DFT results

1. Rh6SnPb in C2/m, #12, Cmmm order: DFT (r2SCAN) volume per atom 15.4 A^3/atom
2. LaYMo2N6 in Amm2, -0.75% biaxial strain in the (010) plane: SevenNet-0 (machine-learned potential) volume per atom 14.5 A^3/atom
3. VSi4C5 in R3m, #160: MACE-MPA-0 (machine-learned potential) volume per atom 10.8 A^3/atom
4. Pt7Ni2 in P-31m, #162, at 2.5 GPa: DFT (r2SCAN) volume per atom 14.4 A^3/atom
5. ordered Si0.75Ge0.25O2 in P-4, #81: DFT (PBEsol) volume per atom 15.2 A^3/atom
6. C6F6 in P2_1/c, #14: rVV10 (remark: doubtful: two programs disagree under rVV10) volume per atom 12.0 A^3/atom [experimental value: C6F6 (I41/a): volume = 12.62 Å³/atom (125 K, diffraction)]
7. Ti2ScN in R3m, #160: MACE-MPA-0 (machine-learned potential) volume per atom 14.9 A^3/atom
8. Ca2(SO4)(OH)2 in C2/c, #15: DFT (r2SCAN) volume per atom 12.5 A^3/atom